Computed values

| Formula | Space group | System | Theory | Calculated VBM–CBM gap [eV] | experiment |
|---|---|---|---|---|---|
| YSc2In3Te6 | C2/m, No. 12 | - | vdW-DF-cx | 0.00 | - |
| Mg4S2SeTe | Amm2, No. 38 | - | r2SCAN0 | 3.53 | - |
| MnTi2(PO4)3 | R-3c | - | r2SCAN+U | 0.22 | - |
| NiZn2Cu5 | Pmmm | - | MS2 | 0.00 | - |
| SixCr1−xSe2 (x = 0.75) | P21/c, No. 14 | substitutionally disordered alloy | DFT-HSE06 | 0.74 | - |
| beta-GaAlO3 | - | - | G0W0 with spin-orbit coupling | 6.20 | GaAlO3 (alloy, R-3c): band gap 6.45 eV (film, XPS energy-loss onset) |
| Tl2Ag2ZrSe4 | C2/m, No. 12 | - | DFT-HSE06 | 0.89 | - |
| V2Se3 | R-3c | - | HSE03 | 0.00 | - |
| BiNbO4 | I41/amd | - | MS1 | 3.04 | BiNbO4 (phase not stated): band gap 3.5 eV |